Simulation summary

We ran PET-OMat-S (machine-learned potential) on Ga2Ru4MnMg [P4/mmm] (remark: without LO-TO splitting) and found that its highest optical phonon frequency at Γ is 335 1/cm.
When 36H-SiC [P3m1] is calculated with DFT (PBEsol) (remark: without LO-TO splitting), the highest optical phonon frequency at Γ is 949 1/cm. In the lab, SiC (3-layer polytype, F-43m) shows a highest zone-centre phonon of 795 cm⁻¹ (Raman).
When Cu2SiCl6 [R3] is calculated with r²SCAN+D3(BJ) (remark: without LO-TO splitting), the highest optical phonon frequency at Γ is 391 1/cm.
When NaGeSb [R3m] is calculated with DFT (PBEsol) (remark: without LO-TO splitting), the highest optical phonon frequency at Γ is 220 1/cm.
We ran DFT (PBEsol) on Hf2CTe [P63/mmc] (remark: without LO-TO splitting) and found that its highest optical phonon frequency at Γ is 557 1/cm.
We ran DFT (r2SCAN) on alpha-SrSiO3 [C2/c] (remark: without LO-TO splitting) and found that its highest optical phonon frequency at Γ is 1149 1/cm.
We ran PET-OMat-S (machine-learned potential) on Ni3Sb2As2 [P21/c] (remark: without LO-TO splitting) and found that its highest optical phonon frequency at Γ is 248 1/cm.
We ran DFT (r2SCAN) on CdAu6As [Pmm2] (remark: without LO-TO splitting) and found that its highest optical phonon frequency at Γ is 140 1/cm.
We ran MACE-MPA-0 (machine-learned potential) on AgTlS [P-6m2] (remark: without LO-TO splitting) and found that its highest optical phonon frequency at Γ is 177 1/cm.
When Ti2HfO6 [C2/m] is calculated with SevenNet-l3i5 (machine-learned potential) (remark: without LO-TO splitting), the highest optical phonon frequency at Γ is 783 1/cm.
We ran SevenNet-l3i5 (machine-learned potential) on Ga4CuNi2 [I4/mmm] (remark: without LO-TO splitting) and found that its highest optical phonon frequency at Γ is 259 1/cm.
We ran DFT (r2SCAN) on BaAlSiH [P3m1] (remark: without LO-TO splitting) and found that its highest optical phonon frequency at Γ is 1309 1/cm.
When NbS2 [R-3m] (at 1 GPa) is calculated with rVV10 (remark: without LO-TO splitting), the highest optical phonon frequency at Γ is 380 1/cm. In the lab, NbS2 (3-layer polytype, R3m) at ambient pressure shows a highest zone-centre phonon of 450 cm⁻¹ (Raman spectroscopy).
When B2O3-II is calculated with DFT (r2SCAN) (remark: without LO-TO splitting), the highest optical phonon frequency at Γ is 1256 1/cm.
When VTaBa2O6 [I4/mmm] is calculated with r²SCAN+U (remark: without LO-TO splitting), the highest optical phonon frequency at Γ is 791 1/cm.
When AlLa3Se6 [Cmc21] is calculated with r²SCAN+rVV10 (remark: without LO-TO splitting), the highest optical phonon frequency at Γ is 372 1/cm.